Compound, Space group, Case, Functional, Result, experimental value
ScAuO2, P63/mmc, -, DFT-PBEsol, lowest optical phonon at the zone centre (negative if imaginary) 50.02 cm⁻¹; mean linear thermal expansion coefficient at 300 K 4.662 10⁻⁶/K; thermal expansion coefficient across the c axis at 300 K 8.855 10⁻⁶/K; thermal expansion coefficient along the c axis at 300 K -3.725 10⁻⁶/K; mean Grüneisen parameter at 300 K 0.805; heat capacity at constant pressure at 300 K 80.52 J/(mol K), -
Zr7B10N2, "R-3m, rhombohedral", -, "PBEsol, harmonic", ratio of the lowest phonon gap's upper edge to its lower (1 if there is no gap) by PBEsol 1.44; zero-point energy by PBEsol 85.4 meV per atom; vibrational entropy at 298 K by PBEsol 249 J/(mol K), -
Rb2ZnSn, Cmcm, -, "self-consistent phonons (a learned potential corrected by r²SCAN, on DFT's structure as the potential relaxed it when warm)", temperature from which it is stable by SCPH in a potential corrected to r2SCAN 0.0 K; static frequency of the softest mode that doubles the cell at 300 K by SCPH in a potential corrected to r2SCAN 22 cm⁻¹; static frequency of the lowest optical mode at Γ at 300 K by SCPH in a potential corrected to r2SCAN 35 cm⁻¹; lowest static frequency in the superlattice at 300 K by SCPH in a potential corrected to r2SCAN 14 cm⁻¹; vibrational entropy at 300 K by SCPH in a potential corrected to r2SCAN 213.6 J/(mol K); vibrational free energy at 300 K by SCPH in a potential corrected to r2SCAN -87.4 meV per atom, -
GaBSb2, "P-4m2, tetragonal", -, DFT-PBEsol, entropy at 298.15 K 121.00 J/(mol K), -
Heusler LiIrGa2, -, 6 GPa, PET-OMAD-S (machine-learned potential), lowest optical phonon at the zone centre (negative if imaginary) 164.9 cm⁻¹; mean linear thermal expansion coefficient at 300 K 11.29 10⁻⁶/K; mean Grüneisen parameter at 300 K 1.844; heat capacity at constant pressure at 300 K 91.88 J/(mol K); entropy at 298.15 K 123.88 J/(mol K), -
fcc Rh, -, -, DFT-PBEsol, mean linear thermal expansion coefficient at 300 K 7.712 10⁻⁶/K; mean Grüneisen parameter at 300 K 2.294; heat capacity at constant pressure at 300 K 24.69 J/(mol K); entropy at 298.15 K 30.71 J/(mol K), "linear thermal expansion coefficient 8.3 10⁻⁶/K (fcc, 293 to 373 K), Grüneisen parameter 2.32 (298 K, thermal expansion), heat capacity 25 J/(mol K) (at STP), standard entropy 31.8 J/(mol K) (fcc, 298 K)"
θ-Al2Cu, I4/mcm, at 1.5 GPa, DFT-PBEsol, lowest optical phonon at the zone centre (negative if imaginary) 147.6 cm⁻¹; mean linear thermal expansion coefficient at 300 K 13.87 10⁻⁶/K; thermal expansion coefficient across the c axis at 300 K 11.36 10⁻⁶/K; thermal expansion coefficient along the c axis at 300 K 18.88 10⁻⁶/K; mean Grüneisen parameter at 300 K 1.796; heat capacity at constant pressure at 300 K 70.47 J/(mol K), "Al2Cu (I4/mcm) at ambient pressure: linear thermal expansion coefficient 16.1 10⁻⁶/K, heat capacity 73.56 J/(mol K) (290 to 373 K, mean over 17-100 C)"
Y2ZnHg, Fm-3m, -, DFT-PBEsol, mean linear thermal expansion coefficient at 300 K 12.12 10⁻⁶/K; mean Grüneisen parameter at 300 K 1.453; heat capacity at constant pressure at 300 K 102.00 J/(mol K); entropy at 298.15 K 187.08 J/(mol K), -
MgRuAs, P4/nmm, -, "a learned potential, quasi-harmonic to first order, at constant pressure, on a structure that the potential relaxed and DFT didn't", heat capacity at constant pressure at 300 K by a learned potential 70.5 J/(mol K), -
TaNiSi, "Pnma, orthorhombic", -, "r²SCAN, quasi-harmonic to first order, at constant pressure, with the electrons' part, if any", heat capacity at constant pressure at 300 K by r2SCAN 67.8 J/(mol K), -
hcp Ru, P63/mmc, at 1.5 GPa, PET-OMAD-S (machine-learned potential), entropy at 298.15 K 26.62 J/(mol K), "Ru (P63/mmc) at ambient pressure: standard entropy 28.5 J/(mol K) (298.15 K, evaluated compilation)"
defect chalcopyrite ZnIn2Se4, -, -, DFT-PBEsol, mean linear thermal expansion coefficient at 300 K 8.563 10⁻⁶/K; mean Grüneisen parameter at 300 K 0.585; heat capacity at constant pressure at 300 K 167.93 J/(mol K); entropy at 298.15 K 279.72 J/(mol K), -
BeSi2As2, "I41/amd, tetragonal", -, "PET-OMat, quasi-harmonic to first order, at constant pressure (on a structure that the potential relaxed and DFT didn't)", heat capacity at constant pressure at 300 K by a learned potential 103.0 J/(mol K), -
CuF2, Pbca, -, "a learned potential, quasi-harmonic to first order, at constant pressure, on a structure that the potential relaxed and DFT didn't", heat capacity at constant pressure at 300 K by a learned potential 64.2 J/(mol K), CuF2 (P21/c): heat capacity 65.55 J/(mol K) (298 K)
OsO2, P42/mnm, at 7.5 GPa, DFT-PBEsol, lowest optical phonon at the zone centre (negative if imaginary) 153.8 cm⁻¹; mean Grüneisen parameter at 300 K 0.430; heat capacity at constant pressure at 300 K 53.43 J/(mol K); entropy at 298.15 K 51.39 J/(mol K), "OsO2 (P42/mnm) at ambient pressure: heat capacity 13.646 cal/(mol K) (298 K), standard entropy 49.8 J/(mol K) (298.15 K)"
DyMg5CuAg3, "R3m, rhombohedral", -, "PBEsol, quasi-harmonic to first order, at constant pressure, with the electrons' part, if any", heat capacity at constant pressure at 300 K by PBEsol 248 J/(mol K), -
Sc3AlN4, I4/mmm, -, PET-OMAD-S (machine-learned potential), entropy at 298.15 K 125.52 J/(mol K), -
HfTi4Ta, "P6/mmm, hexagonal", -, "PET-OMAD, quasi-harmonic to first order, at constant pressure (on a structure that the potential relaxed and DFT didn't)", heat capacity at constant pressure at 300 K by a learned potential 143.4 J/(mol K), -
Ni3Pb, "Pm-3m, cubic", -, DFT-PBEsol, lowest optical phonon at the zone centre (negative if imaginary) 112.7 cm⁻¹; mean linear thermal expansion coefficient at 300 K 13.81 10⁻⁶/K; mean Grüneisen parameter at 300 K 2.301; heat capacity at constant pressure at 300 K 99.20 J/(mol K); entropy at 298.15 K 140.36 J/(mol K), -
Li2CuGe, "F-43m, cubic", -, PET-OMAD-S (machine-learned potential), lowest optical phonon at the zone centre (negative if imaginary) 159.3 cm⁻¹; mean linear thermal expansion coefficient at 300 K 22.60 10⁻⁶/K; mean Grüneisen parameter at 300 K 1.547; heat capacity at constant pressure at 300 K 89.68 J/(mol K); entropy at 298.15 K 105.40 J/(mol K), -
perovskite Na2TiTeO6, -, -, "r²SCAN, harmonic, at constant volume", harmonic heat capacity at 298 K by r2SCAN 192 J/(mol K), -
YbYSn4, "Amm2, orthorhombic", -, "r²SCAN, harmonic", ratio of the lowest phonon gap's upper edge to its lower (1 if there is no gap) by r2SCAN 1; zero-point energy by r2SCAN 18.2 meV per atom; vibrational entropy at 298 K by r2SCAN 273.6 J/(mol K), -
HfScN2, P4/mmm, -, PET-OMAD-S (machine-learned potential), mean linear thermal expansion coefficient at 300 K 6.555 10⁻⁶/K; mean Grüneisen parameter at 300 K 1.584; heat capacity at constant pressure at 300 K 76.24 J/(mol K); entropy at 298.15 K 69.56 J/(mol K), -
rhombohedral Ni3Se2, -, -, DFT-PBEsol, lowest optical phonon at the zone centre (negative if imaginary) 158.1 cm⁻¹; mean linear thermal expansion coefficient at 300 K 10.71 10⁻⁶/K; mean Grüneisen parameter at 300 K 1.489; heat capacity at constant pressure at 300 K 118.80 J/(mol K); entropy at 298.15 K 149.05 J/(mol K), -
villiaumite (NaF), -, -, DFT (LDA), mean linear thermal expansion coefficient at 300 K 26.40 10⁻⁶/K; mean Grüneisen parameter at 300 K 1.531; heat capacity at constant pressure at 300 K 46.00 J/(mol K); entropy at 298.15 K 47.68 J/(mol K), "linear thermal expansion coefficient 36 10⁻⁶/K (293 K), Grüneisen parameter 1.51 (298 K), heat capacity 46.8 J/(mol K) (298 K), standard entropy 51.46 J/(mol K) (298.15 K)"
perovskite LiNiH3, -, -, "a learned potential, harmonic, on a structure that the potential relaxed and DFT didn't", ratio of the lowest phonon gap's upper edge to its lower (1 if there is no gap) by a learned potential 2.19; zero-point energy by a learned potential 132.1 meV per atom; vibrational entropy at 298 K by a learned potential 60.0 J/(mol K); frequency of the octahedra's tilt (negative if imaginary) by a learned potential 237 cm⁻¹, -
Zr8CuCd, "P4/mmm, tetragonal", -, "PET-MAD, harmonic (on a structure that the potential relaxed and DFT didn't)", ratio of the lowest phonon gap's upper edge to its lower (1 if there is no gap) by a learned potential 1; zero-point energy by a learned potential 22.5 meV per atom; vibrational entropy at 298 K by a learned potential 403 J/(mol K); harmonic heat capacity at 298 K by a learned potential 242 J/(mol K), -
InBP2, "P-4m2, tetragonal", -, DFT-PBEsol, lowest optical phonon at the zone centre (negative if imaginary) 114.7 cm⁻¹; mean linear thermal expansion coefficient at 300 K 3.997 10⁻⁶/K; mean Grüneisen parameter at 300 K 0.626; heat capacity at constant pressure at 300 K 80.80 J/(mol K); entropy at 298.15 K 89.84 J/(mol K), -
γ-CuI, "F-43m, cubic", -, PET-OMAD-S (machine-learned potential), mean linear thermal expansion coefficient at 300 K 13.03 10⁻⁶/K; mean Grüneisen parameter at 300 K 1.244; heat capacity at constant pressure at 300 K 49.28 J/(mol K); entropy at 298.15 K 89.78 J/(mol K), "linear thermal expansion coefficient 19.2 10⁻⁶/K, heat capacity 54.1 J/(mol K) (298 K), standard entropy 96.7 J/(mol K) (298 K)"
Y2CdHg, P4/mmm, -, PET-OMAD-S (machine-learned potential), mean linear thermal expansion coefficient at 300 K 15.66 10⁻⁶/K; mean Grüneisen parameter at 300 K 1.808; heat capacity at constant pressure at 300 K 100.44 J/(mol K); entropy at 298.15 K 191.32 J/(mol K), -
Ru2P, "Fm-3m, cubic", -, PET-OMAD-S (machine-learned potential), lowest optical phonon at the zone centre (negative if imaginary) 191.4 cm⁻¹; mean linear thermal expansion coefficient at 300 K 7.422 10⁻⁶/K; mean Grüneisen parameter at 300 K 1.887; heat capacity at constant pressure at 300 K 67.53 J/(mol K); entropy at 298.15 K 80.31 J/(mol K), -
rock-salt CaO, Fm-3m, -, DFT-PBEsol, mean linear thermal expansion coefficient at 300 K 11.92 10⁻⁶/K; mean Grüneisen parameter at 300 K 1.606; heat capacity at constant pressure at 300 K 42.90 J/(mol K); entropy at 298.15 K 40.24 J/(mol K), "linear thermal expansion coefficient 12.6 10⁻⁶/K (294 to 811 K), Grüneisen parameter 1.19, heat capacity 42.8 J/(mol K) (lime, 298 K), standard entropy 39.75 J/(mol K)"